Calculated properties

When C24H40O2 [P-1] is calculated with r2SCAN+rVV10, the elastic constant C$_{11}$ is 19.8 GPa, the elastic constant C$_{12}$ is 4.3 GPa, the elastic constant C$_{13}$ is 7.2 GPa, the elastic constant C$_{22}$ is 23.6 GPa, the elastic constant C$_{23}$ is 9.8 GPa and the elastic constant C$_{33}$ is 23.7 GPa.

When tetragonal Cu$_4$LaRh$_2$ [No. 139] is calculated with r²SCAN, the elastic constant C$_{11}$ is 189 GPa, the elastic constant C$_{12}$ is 130 GPa, the elastic constant C$_{13}$ is 99.8 GPa, the elastic constant C$_{33}$ is 253 GPa, the elastic constant C$_{44}$ is 43.7 GPa and the elastic constant C$_{66}$ is 68.9 GPa.

We ran r²SCAN on orthorhombic Ge$_6$Ti$_5$Zr$_5$ [No. 38] and found that its elastic constant C$_{11}$ is 280 GPa, its elastic constant C$_{12}$ is 45.1 GPa, its elastic constant C$_{13}$ is 44.4 GPa, its elastic constant C$_{22}$ is 271 GPa, its elastic constant C$_{23}$ is 106 GPa and its elastic constant C$_{33}$ is 277 GPa.

We ran r2SCAN+U on monoclinic BaF$_7$FeZn [No. 14] and found that its elastic constant C$_{11}$ is 87.2 GPa, its elastic constant C$_{12}$ is 50.8 GPa, its elastic constant C$_{13}$ is 45.5 GPa, its elastic constant C$_{22}$ is 105 GPa, its elastic constant C$_{23}$ is 43.7 GPa and its elastic constant C$_{33}$ is 119 GPa.

We ran r²SCAN on monoclinic Al$_3$O$_6$Y [No. 15] and found that its elastic constant C$_{44}$ is 113 GPa, its elastic constant C$_{55}$ is 72.4 GPa, its elastic constant C$_{66}$ is 88.0 GPa, its elastic constant C$_{15}$ is 23.2 GPa, its elastic constant C$_{25}$ is 14.0 GPa and its elastic constant C$_{35}$ is -9.1 GPa.

We ran r²SCAN on orthorhombic AsFe$_2$LaN [No. 63] and found that its elastic constant C$_{44}$ is 74.8 GPa, its elastic constant C$_{55}$ is 79.1 GPa and its elastic constant C$_{66}$ is 76.9 GPa.

When K3BiTe3 [P213] is calculated with r2SCAN+rVV10, the elastic constant C$_{11}$ is 25.6 GPa, the elastic constant C$_{12}$ is 7.3 GPa and the elastic constant C$_{44}$ is 6.8 GPa.

We ran r²SCAN on tetragonal Mg$_2$SSe [No. 115] and found that its elastic constant C$_{11}$ is 87.3 GPa, its elastic constant C$_{12}$ is 29.3 GPa, its elastic constant C$_{13}$ is 47.4 GPa, its elastic constant C$_{33}$ is 68.0 GPa, its elastic constant C$_{44}$ is 28.4 GPa and its elastic constant C$_{66}$ is 11.0 GPa.

We ran r²SCAN on α-zirconium tungstate and found that its elastic constant C$_{11}$ is 155 GPa, its elastic constant C$_{12}$ is 72.1 GPa and its elastic constant C$_{44}$ is 27.5 GPa. In experiments on it, the C11 is 127.6 GPa (alpha, cubic, single crystal, 300 K, pulse-echo ultrasound), the C12 is 75.5 GPa (0 K, resonant ultrasound) and the C44 is 27.4 GPa (alpha, cubic, 300 K, resonant ultrasound).

We ran r2SCAN+U on triclinic BaLaNbNiO$_6$ [No. 1] and found that its elastic constant C$_{45}$ is -0.3 GPa, its elastic constant C$_{46}$ is -1.8 GPa and its elastic constant C$_{56}$ is 1.2 GPa.

When monoclinic Ga$_2$Gd$_4$O$_9$ [No. 14] is calculated with r²SCAN, the elastic constant C$_{46}$ is 2.8 GPa.

When tetragonal Be$_2$CaGe$_2$ [No. 129] is calculated with r²SCAN, the elastic constant C$_{11}$ is 142 GPa, the elastic constant C$_{12}$ is 66.1 GPa, the elastic constant C$_{13}$ is 30.0 GPa, the elastic constant C$_{33}$ is 181 GPa, the elastic constant C$_{44}$ is 65.4 GPa and the elastic constant C$_{66}$ is 53.6 GPa.

We ran r²SCAN on Sr2Zn5Ga [Cmcm] and found that its elastic constant C$_{11}$ is 83.3 GPa, its elastic constant C$_{12}$ is 28.8 GPa, its elastic constant C$_{13}$ is 38.7 GPa, its elastic constant C$_{22}$ is 78.5 GPa, its elastic constant C$_{23}$ is 28.5 GPa and its elastic constant C$_{33}$ is 96.3 GPa.

When CaMnAl4SiO3(PO4)3(OH)5 [C2/m] is calculated with r2SCAN+U, the elastic constant C$_{46}$ is 18.7 GPa.

We ran r²SCAN on Zn(OH)2 [P212121] and found that its elastic constant C$_{44}$ is 20.1 GPa, its elastic constant C$_{55}$ is 25.4 GPa and its elastic constant C$_{66}$ is 16.9 GPa.

When tetragonal IrLa$_8$Rh$_5$ [No. 82] is calculated with r²SCAN, the elastic constant C$_{16}$ is -0.9 GPa.

When Mg2Fe3Sn [R-3m] is calculated with r²SCAN, the elastic constant C$_{11}$ is 157 GPa, the elastic constant C$_{12}$ is 53.4 GPa, the elastic constant C$_{13}$ is 54.1 GPa, the elastic constant C$_{33}$ is 173 GPa, the elastic constant C$_{44}$ is 52.1 GPa and the elastic constant C$_{14}$ is 7.8 GPa.

When orthorhombic BiO$_6$Sr$_2$V [No. 36] is calculated with r²SCAN, the elastic constant C$_{44}$ is 28.8 GPa, the elastic constant C$_{55}$ is 26.5 GPa and the elastic constant C$_{66}$ is 12.4 GPa.

When orthorhombic In$_4$IrPtSc$_2$ [No. 38] is calculated with r²SCAN, the elastic constant C$_{11}$ is 146 GPa, the elastic constant C$_{12}$ is 84.3 GPa, the elastic constant C$_{13}$ is 74.3 GPa, the elastic constant C$_{22}$ is 108 GPa, the elastic constant C$_{23}$ is 94.3 GPa and the elastic constant C$_{33}$ is 143 GPa.

When monoclinic Te$_{12}$V$_7$ [No. 12] is calculated with r2SCAN+rVV10, the elastic constant C$_{44}$ is 17.2 GPa, the elastic constant C$_{55}$ is 14.7 GPa, the elastic constant C$_{66}$ is 30.4 GPa, the elastic constant C$_{15}$ is 1.2 GPa, the elastic constant C$_{25}$ is -0.6 GPa and the elastic constant C$_{35}$ is 0.2 GPa.

When gamma-barium pentafluoroaluminate is calculated with r²SCAN, the elastic constant C$_{46}$ is 3.8 GPa.

When orthorhombic Cu$_5$Zn [No. 65] is calculated with r²SCAN, the elastic constant C$_{11}$ is 185 GPa, the elastic constant C$_{12}$ is 140 GPa, the elastic constant C$_{13}$ is 139 GPa, the elastic constant C$_{22}$ is 188 GPa, the elastic constant C$_{23}$ is 131 GPa and the elastic constant C$_{33}$ is 189 GPa.

When ZnMn3O10 [P1] is calculated with r2SCAN+U+rVV10, the elastic constant C$_{45}$ is 0.0 GPa.

When orthorhombic BNa$_2$O$_3$Rb [No. 59] is calculated with r²SCAN, the elastic constant C$_{11}$ is 147 GPa, the elastic constant C$_{12}$ is 29.7 GPa, the elastic constant C$_{13}$ is 8.1 GPa, the elastic constant C$_{22}$ is 87.5 GPa, the elastic constant C$_{23}$ is 36.0 GPa and the elastic constant C$_{33}$ is 110 GPa.

When YScIn2Te4 [P2/m] is calculated with r2SCAN+rVV10, the elastic constant C$_{11}$ is 65.5 GPa, the elastic constant C$_{12}$ is 16.4 GPa, the elastic constant C$_{13}$ is 22.6 GPa, the elastic constant C$_{22}$ is 65.2 GPa, the elastic constant C$_{23}$ is 22.4 GPa and the elastic constant C$_{33}$ is 57.3 GPa.

When tetragonal Al$_6$HfNb [No. 123] is calculated with r²SCAN, the elastic constant C$_{11}$ is 237 GPa, the elastic constant C$_{12}$ is 96.5 GPa, the elastic constant C$_{13}$ is 49.5 GPa, the elastic constant C$_{33}$ is 259 GPa, the elastic constant C$_{44}$ is 111 GPa and the elastic constant C$_{66}$ is 146 GPa.

When Rh4Si3As [Pm] is calculated with r²SCAN, the elastic constant C$_{46}$ is 1.3 GPa.

We ran r2SCAN+rVV10 on hexagonal Mo$_3$S$_6$Se$_2$W [No. 187] and found that its elastic constant C$_{11}$ is 226 GPa, its elastic constant C$_{12}$ is 56.2 GPa, its elastic constant C$_{13}$ is 10.6 GPa, its elastic constant C$_{33}$ is 48.9 GPa and its elastic constant C$_{44}$ is 15.6 GPa.

When MgCdS2 [P3m1] is calculated with r²SCAN, the elastic constant C$_{11}$ is 85.9 GPa, the elastic constant C$_{12}$ is 50.3 GPa, the elastic constant C$_{13}$ is 43.1 GPa, the elastic constant C$_{33}$ is 93.4 GPa, the elastic constant C$_{44}$ is 16.7 GPa and the elastic constant C$_{14}$ is 0.0 GPa.

We ran r2SCAN+U on orthorhombic YMO [No. 62] and found that its elastic constant C$_{11}$ is 231 GPa, its elastic constant C$_{12}$ is 151 GPa, its elastic constant C$_{13}$ is 107 GPa, its elastic constant C$_{22}$ is 294 GPa, its elastic constant C$_{23}$ is 126 GPa and its elastic constant C$_{33}$ is 272 GPa.

We ran r2SCAN+rVV10 on BaZnS2 [Pnma] and found that its elastic constant C$_{44}$ is 27.5 GPa, its elastic constant C$_{55}$ is 21.6 GPa and its elastic constant C$_{66}$ is 25.4 GPa.

When monoclinic CaRuSr [No. 12] is calculated with r2SCAN+rVV10, the elastic constant C$_{46}$ is -3.5 GPa.